Computed values

Formula; Space group; System; Method; Remark; Result; observed
Ga3AlN4; P3m1, #156; -1.2% (0001) biaxial strain; r2SCAN meta-GGA; -; "lattice constant a 3.129 Å; lattice constant c 10.35 Å; density 5.527 g/cm³; mean distance to the nearest neighbour 1.913 Å; shortest distance from Al to its first shell of neighbours 1.886 Å; longest distance from Al to its first shell of neighbours 1.899 Å"; -
ScMoO4; Pbcn, #60; -; r2SCAN+U; -; calculated band gap 1.11 eV; -
Fm-3m Au(111) on F-43m AlSb(111)B; -; -; r2SCAN+rVV10; -; "shortest distance across 2.47 Å; interface dipole -0.0276 eV"; -
Rb2MoSe4; Pnma, #62; -; r2SCAN+rVV10; -; "electron density of states mass 1.0 m_e; effective density of conduction states at 300 K 2.5e+19 per cm³; distance to the next conduction band 0.16 eV; hole mass 1.2 m_e; hole density of states mass 1.6 m_e; effective density of valence states at 300 K 4.9e+19 per cm³"; -
Zr2Fe12As7; Pm, #6; -; r2SCAN meta-GGA; -; "electrons per atom (filled shells, Zr 4d) 3.3; band centre from the Fermi level (filled shells, Zr 4d) -3.08 eV; electrons per atom (filled shells, Fe 3d) 6.7; band centre from the Fermi level (filled shells, Fe 3d) -3.06 eV; electrons per atom (filled shells, As 4s) 1.6; band centre from the Fermi level (filled shells, As 4s) -12.84 eV"; -
Sr3Al3TaSi2O14; P321, #150; -; r2SCAN meta-GGA; -; "energy above hull 0.0 meV/atom; cohesive energy 6.50 eV/atom; density 4.55 g/cm³; formation energy with spin-orbit coupling -3.320 eV/atom"; -
S; P3221; -; derived from diffusion Monte Carlo on cohesion (with LDA's fixed nodes) and from the RPA on formation and cohesion (on r2SCAN's orbitals); -; shortfall of the RPA's cohesive energy 0.09 eV per atom; -
Ca3Sn2O7; Cmc21; -; optB88-vdW; doubtful: it includes the strain energy of another functional's geometry; energy of formation -2.64 eV/atom; -
monoclinic thallium thiogallate; -; -; r2SCAN meta-GGA; -; "density 5.56 g/cm³; energy above competing phases -46 meV/atom; cohesive energy 3.47 eV/atom"; density = 5.72 g/cm³ (single crystal, 293 K)
Ca4Ag3In; R-3m, #166; -; r2SCAN meta-GGA; -; "plasma frequency 3.70 eV; rms Fermi velocity 5.40 ×10⁵ m/s; resistivity times mean free path 23.0 ×10⁻¹⁶ Ω m²; lowest plasma frequency 3.49 eV; highest plasma frequency 4.09 eV; resistivity times mean free path along best axis 20.1 ×10⁻¹⁶ Ω m²"; -
non-crystalline Ga0.4Sn0.4In0.2O1.7; -; -; r2SCAN+rVV10; a learned potential made the glass; "electronic dielectric constant 4.13; static dielectric constant 13.7"; -
Hf2GaAs3; P-4m2; -; DFT-LDA; -; density of states within about 0.2 eV of the Fermi level 0.338 states/eV per atom; -
BaPbNb2O6; Fm-3m, #225; 7.5 GPa; AM05; -; lowest optical phonon at the zone centre (negative if imaginary) 62.56 cm⁻¹; -
strontium gallate (SrGa2O4); I-42d, #122; -; r2SCAN meta-GGA; -; "energy above hull 97 meV/atom; cohesive energy 5.05 eV/atom; density 5.16 g/cm³"; -
BaRuZn2Ga; P4/mmm, #123; -; r2SCAN meta-GGA; -; "electrons per atom (filled shells, Ba 5p) 6.0; band centre from the Fermi level (filled shells, Ba 5p) -13.85 eV; electrons per atom (filled shells, Ru 4d) 7.9; band centre from the Fermi level (filled shells, Ru 4d) -1.89 eV; electrons per atom (filled shells, Zn 3d) 10; band centre from the Fermi level (filled shells, Zn 3d) -6.83 eV"; -
LaCoC2; P4/nmm, #129; -; GGA-PBEsol; -; density of states within about 0.2 eV of the Fermi level 0.284 states/eV per atom; -
Rh2Ge; P63/mmc, #194; -; r2SCAN meta-GGA; -; volume 13.9 Å³/atom; Rh2Ge (Pnma): volume = 13.73 Å³/atom (diffraction)
VPd4Cu3; Im-3m, #229; -; r2SCAN meta-GGA; -; energy of formation -0.17 eV/atom; -
NbRh5In4; P4/mmm, #123; -; r2SCAN meta-GGA; -; resistivity times mean free path along worst axis 14.4 ×10⁻¹⁶ Ω m²; -
Sc3Co2Ge3; Cmcm, #63; -; r2SCAN meta-GGA; -; "largest spin moment within a sphere 1.07 μB; best other order less best altermagnet -24 meV per magnetic atom"; -
Co3Ni; P63/mmc; -; OFR2; -; calculated band gap 0.00 eV; -
Ca2AuCu; P4/mmm, #123; -; GGA-PBEsol; -; "resistivity times mean free path, ρλ (mean over directions) 9.091 10⁻¹⁶ Ω m²; resistivity times mean free path, ρλ (in the basal plane) 9.110 10⁻¹⁶ Ω m²; resistivity times mean free path, ρλ (along c) 9.051 10⁻¹⁶ Ω m²; Poisson's ratio (Hill average) 0.305; longitudinal speed of sound in a polycrystal 3.557 km/s; transverse speed of sound in a polycrystal 1.884 km/s"; -
ScTi4N5; Immm, #71; -; r2SCAN meta-GGA; -; net moment 0.00 μB/atom; -
mercury(II) telluride (HgTe); P42/mnm, #136; -; r2SCAN meta-GGA; -; highest zone-centre vibration of the computed cell 135.4 cm⁻¹; -
ThHBr2; R3m, #160; -; r2SCAN+rVV10; -; volume 24.3 Å³/atom; -
orthorhombic SrSn(001)/tetragonal Bi2O2Se(101) interface, coincidence cell 2; -; -; r2SCAN+rVV10; this method failed a lab check: work of separation; work of separation 1.08 J/m²; -
Sc2SbS; Pnma, #62; -; r2SCAN meta-GGA; -; mean interband ε2 from 800 to 2500 nm 16; -
RbLiAg2Se2; C2/m, #12; -; evGW0@r2SCAN; -; calculated band gap 3.73 eV; -
AgPSe; Pnma, #62; -; r2SCAN + SOC; The undoped crystal's own electrons and holes change the coefficient by 10 μV/K or more up to 10²⁰ per cm³ at 300 K, up to 10²⁰ at 600 K and up to 10²¹ at 900 K, and the second set's often at heavier doping and lower temperature too. Those values, of which some even have their sign reversed, hang on the overlap, and on giving electrons and holes the same relaxation time. r2SCAN can close a real gap; "undoped Seebeck coefficient (c, 600 K) 38 μV/K; undoped Seebeck coefficient (c, 900 K) 53 μV/K"; -
ZrTi2Ni3As; Pmm2, #25; -; r2SCAN meta-GGA; -; energy of formation -0.70 eV/atom; -
non-crystalline Ga2O3-ZnO-WO3 (molar ratio 29.9:48.1:22.1); -; -; r2SCAN+rVV10; "a learned potential made the glass; this method failed its lab check; its conductivities tend to be low"; "Allen-Feldman thermal conductivity (100 K) 0.399 W/(m K); Allen-Feldman thermal conductivity (150 K) 0.513 W/(m K); Allen-Feldman thermal conductivity (200 K) 0.587 W/(m K); Allen-Feldman thermal conductivity (250 K) 0.639 W/(m K); Allen-Feldman thermal conductivity (400 K) 0.721 W/(m K); Allen-Feldman thermal conductivity (500 K) 0.747 W/(m K)"; -
Co4PdNi; Cm, #8; -; EAM (force field); -; bulk modulus 171 GPa; -